{"compound": "Ir₂HfSc₂", "space_group": "#164", "method": "HSE06", "elastic constant C33 [GPa]": 172.8, "elastic constant C44 [GPa]": 72.10, "Poisson's ratio (Hill average)": 0.327, "longitudinal speed of sound in a polycrystal [km/s]": 4.453, "transverse speed of sound in a polycrystal [km/s]": 2.256, "elastic Debye temperature [K]": 278.8}
{"compound": "holmium manganite", "space_group": "#185", "method": "RPBE", "elastic constant C33 [GPa]": 289, "elastic constant C44 [GPa]": 81.9, "elastic constant C66 [GPa]": 53.3}
{"compound": "ammonium chloride", "space_group": "#215", "method": "PBE", "elastic constant C33 [GPa]": 42.8, "elastic constant C44 [GPa]": 9.2, "elastic constant C66 [GPa]": 9.2}
{"compound": "rutile GeO2", "space_group": "P42/mnm", "method": "r2SCAN", "elastic constant C33 [GPa]": 580, "elastic constant C66 [GPa]": 263, "observed": "C33 599.4 GPa (single crystal, ultrasonics), C66 258.4 GPa (rutile structure, 298 K)"}
{"compound": "Cu₅AgPt₂", "space_group": "#139", "method": "PBEsol", "elastic constant C33 [GPa]": 212.1, "elastic constant C44 [GPa]": 93.36, "Poisson's ratio (Hill average)": 0.358, "longitudinal speed of sound in a polycrystal [km/s]": 4.534, "transverse speed of sound in a polycrystal [km/s]": 2.130, "elastic Debye temperature [K]": 303.5}
{"compound": "C", "space_group": "Fd-3m", "method": "vdW-DF-cx", "elastic constant C33 [GPa]": 1053, "elastic constant C44 [GPa]": 564, "elastic constant C66 [GPa]": 564, "observed": "C44 576.8 GPa (diamond structure)"}
{"compound": "rock-salt zirconium nitride", "method": "revPBE+D3", "elastic constant C33 [GPa]": 598, "elastic constant C44 [GPa]": 120, "elastic constant C66 [GPa]": 120, "observed": "C44 138 GPa (295 K, neutron scattering)"}
{"compound": "hcp Hf", "space_group": "P63/mmc", "method": "AM05", "elastic constant C33 [GPa]": 208, "elastic constant C44 [GPa]": 53.4, "elastic constant C66 [GPa]": 58.3, "observed": "C33 196.9 GPa (α, hcp, single crystal, 298 K, adiabatic), C44 55.7 GPa (single crystal, 300 K), C66 57.2 GPa (hcp, single crystal, 73 K, contains 4.1 mass% Zr)"}
{"compound": "TiBaSi₃O₉", "space_group": "#188", "method": "RPBE", "elastic constant C33 [GPa]": 194, "elastic constant C44 [GPa]": 50.9, "elastic constant C66 [GPa]": 55.3}
{"compound": "Pd5Cu3", "space_group": "P4/mmm", "system": "on the lattice of Au5Cu3", "method": "PBEsol", "elastic constant C33 [GPa]": 119.0, "elastic constant C44 [GPa]": 61.94, "Poisson's ratio (Hill average)": 0.338, "longitudinal speed of sound in a polycrystal [km/s]": 3.891, "transverse speed of sound in a polycrystal [km/s]": 1.924, "elastic Debye temperature [K]": 261.2}
{"compound": "ordered In₀.₅Ga₀.₅S", "space_group": "#156", "system": "on the lattice of InGaSe2", "method": "HSE06+D3", "elastic constant C33 [GPa]": 6.18, "elastic constant C44 [GPa]": 3.55, "Poisson's ratio (Hill average)": 0.127}
{"compound": "GdFeO3-type TiYO₃", "method": "r²SCAN+rVV10", "elastic constant C33 [GPa]": 300, "elastic constant C44 [GPa]": 77.5, "elastic constant C66 [GPa]": 102}
{"compound": "ordered SnS₁.₇₅Te₀.₂₅", "space_group": "#160", "method": "PBEsol", "elastic constant C33 [GPa]": 87.67, "elastic constant C44 [GPa]": 24.03, "Poisson's ratio (Hill average)": 0.246, "longitudinal speed of sound in a polycrystal [km/s]": 3.897, "transverse speed of sound in a polycrystal [km/s]": 2.263, "elastic Debye temperature [K]": 258.0}
{"compound": "Sn₂TeS₆", "space_group": "#162", "method": "HSE06+D3(BJ)", "elastic constant C33 [GPa]": 37.82, "elastic constant C44 [GPa]": 12.96, "Poisson's ratio (Hill average)": 0.255}
{"compound": "Sc3SnO2", "space_group": "P63/mmc", "system": "on the lattice of Sc3SnN2", "method": "PBEsol", "elastic constant C33 [GPa]": 205.7, "elastic constant C44 [GPa]": 80.45, "Poisson's ratio (Hill average)": 0.241, "longitudinal speed of sound in a polycrystal [km/s]": 6.382, "transverse speed of sound in a polycrystal [km/s]": 3.729, "elastic Debye temperature [K]": 503.1}
{"compound": "wurtzite beryllium oxide", "method": "rev-vdW-DF2", "elastic constant C33 [GPa]": 477, "elastic constant C44 [GPa]": 139, "elastic constant C66 [GPa]": 159, "observed": "C33 491.6 GPa (bromellite, single crystal), C44 148 GPa (bromellite), C66 167 GPa (hexagonal)"}
{"compound": "Al₂Mo₂Ti", "space_group": "#127", "method": "PBEsol", "elastic constant C33 [GPa]": 306.7, "elastic constant C44 [GPa]": 126.5, "Poisson's ratio (Hill average)": 0.243, "longitudinal speed of sound in a polycrystal [km/s]": 7.101, "transverse speed of sound in a polycrystal [km/s]": 4.139, "elastic Debye temperature [K]": 551.3}
{"compound": "Ru₂ScP₂", "space_group": "#139", "method": "PBEsol", "elastic constant C33 [GPa]": 343.0, "elastic constant C44 [GPa]": 71.64, "Poisson's ratio (Hill average)": 0.290, "longitudinal speed of sound in a polycrystal [km/s]": 6.874, "transverse speed of sound in a polycrystal [km/s]": 3.737, "elastic Debye temperature [K]": 509.4}
{"compound": "ZrBe₅", "space_group": "#191", "method": "r2SCAN", "elastic constant C33 [GPa]": 278.9, "elastic constant C44 [GPa]": 168.9, "Poisson's ratio (Hill average)": 0.154, "longitudinal speed of sound in a polycrystal [km/s]": 8.851, "transverse speed of sound in a polycrystal [km/s]": 5.659, "elastic Debye temperature [K]": 848.0}
{"compound": "Ag₂Mg₂Ba", "space_group": "#139", "method": "PBEsol", "elastic constant C33 [GPa]": 60.65, "elastic constant C44 [GPa]": 18.63, "Poisson's ratio (Hill average)": 0.336, "longitudinal speed of sound in a polycrystal [km/s]": 3.411, "transverse speed of sound in a polycrystal [km/s]": 1.696, "elastic Debye temperature [K]": 192.3}
{"compound": "NbTi₂Si₂", "space_group": "#127", "method": "HSE06", "elastic constant C33 [GPa]": 221.1, "elastic constant C44 [GPa]": 129.1, "Poisson's ratio (Hill average)": 0.231, "longitudinal speed of sound in a polycrystal [km/s]": 7.819, "transverse speed of sound in a polycrystal [km/s]": 4.624, "elastic Debye temperature [K]": 615.9}
{"compound": "RuCuAl4", "space_group": "P3m1", "method": "PBEsol", "elastic constant C33 [GPa]": 199.8, "elastic constant C44 [GPa]": 60.49, "Drude plasma energy (mean over directions) [eV]": 6.319, "Drude plasma energy (in the basal plane) [eV]": 6.702, "Drude plasma energy (along c) [eV]": 5.476, "resistivity times mean free path, ρλ (mean over directions) [10⁻¹⁶ Ω m²]": 9.542}
{"compound": "BeNa₂GeP₂", "space_group": "#156", "method": "N12", "elastic constant C33 [GPa]": 64.58, "elastic constant C44 [GPa]": 9.36, "Poisson's ratio (Hill average)": 0.265}
{"compound": "CsRb2TcO4", "space_group": "I-4", "method": "PBEsol", "elastic constant C33 [GPa]": 23.09, "elastic constant C44 [GPa]": 10.89, "Poisson's ratio (Hill average)": 0.344, "longitudinal speed of sound in a polycrystal [km/s]": 3.022, "transverse speed of sound in a polycrystal [km/s]": 1.476, "elastic Debye temperature [K]": 176.2}
{"compound": "Cs₂W₃O₁₂Te", "space_group": "#173", "method": "revTPSS", "elastic constant C33 [GPa]": 38.0, "elastic constant C44 [GPa]": 13.6, "elastic constant C66 [GPa]": 45.4}
{"compound": "B1 sodium bromide", "method": "r²SCAN+D4", "elastic constant C33 [GPa]": 50.0, "elastic constant C44 [GPa]": 11.0, "elastic constant C66 [GPa]": 11.0, "observed": "C44 10.7 GPa (4.2 K)"}
{"compound": "ordered CdSe₀.₂Te₀.₈", "space_group": "#166", "method": "PBEsol", "elastic constant C33 [GPa]": 84.16, "elastic constant C44 [GPa]": 30.53, "Poisson's ratio (Hill average)": 0.325, "longitudinal speed of sound in a polycrystal [km/s]": 3.499, "transverse speed of sound in a polycrystal [km/s]": 1.782, "elastic Debye temperature [K]": 200.7}
{"compound": "BiCsTe₂", "space_group": "#160", "method": "HSE06", "elastic constant C33 [GPa]": 47.92, "elastic constant C44 [GPa]": 14.80, "Poisson's ratio (Hill average)": 0.273, "longitudinal speed of sound in a polycrystal [km/s]": 2.712, "transverse speed of sound in a polycrystal [km/s]": 1.515, "elastic Debye temperature [K]": 145.5}
{"compound": "half-Heusler CoHfSb", "space_group": "#216", "method": "RPBE", "elastic constant C33 [GPa]": 257, "elastic constant C44 [GPa]": 70.0, "elastic constant C66 [GPa]": 70.0}
{"compound": "AlTlPAs", "space_group": "#160", "method": "SG4", "elastic constant C33 [GPa]": 118.3, "elastic constant C44 [GPa]": 26.66, "Poisson's ratio (Hill average)": 0.292, "longitudinal speed of sound in a polycrystal [km/s]": 4.308, "transverse speed of sound in a polycrystal [km/s]": 2.335, "elastic Debye temperature [K]": 266.3}
{"compound": "Zn₄Rh₂La", "space_group": "#139", "method": "PBEsol", "elastic constant C33 [GPa]": 246.8, "elastic constant C44 [GPa]": 28.66, "Poisson's ratio (Hill average)": 0.350, "longitudinal speed of sound in a polycrystal [km/s]": 4.565, "transverse speed of sound in a polycrystal [km/s]": 2.191, "elastic Debye temperature [K]": 291.4}
{"compound": "CuCdLa₂Si₂", "space_group": "#187", "method": "PBEsol", "elastic constant C33 [GPa]": 80.01, "elastic constant C44 [GPa]": 41.95, "Drude plasma energy (mean over directions) [eV]": 2.549, "Drude plasma energy (in the basal plane) [eV]": 2.737, "resistivity times mean free path, ρλ (mean over directions) [10⁻¹⁶ Ω m²]": 18.87, "resistivity times mean free path, ρλ (in the basal plane) [10⁻¹⁶ Ω m²]": 18.01}